Simulation summary

TiNb4Mo3 in No. 47; r2SCAN; r2SCAN pairing gap variation over the Fermi surface, with spin-orbit correction if any 59 %; clean-limit λL (r2SCAN, SOC-corrected where applicable) 43 nm; clean-limit coherence length (r2SCAN, with any SOC correction) 88 nm; λ × mean-squared phonon energy from r2SCAN (SOC correction included, if any) 283 meV²; Allen-Dynes logarithmic average frequency ωln (r2SCAN, any SOC correction included) 18.1 meV
HgBr in No. 139; HSE06+D3; volume 31.9 Å^3/atom [lab value: volume = 30.00 Å³/atom (diffraction)]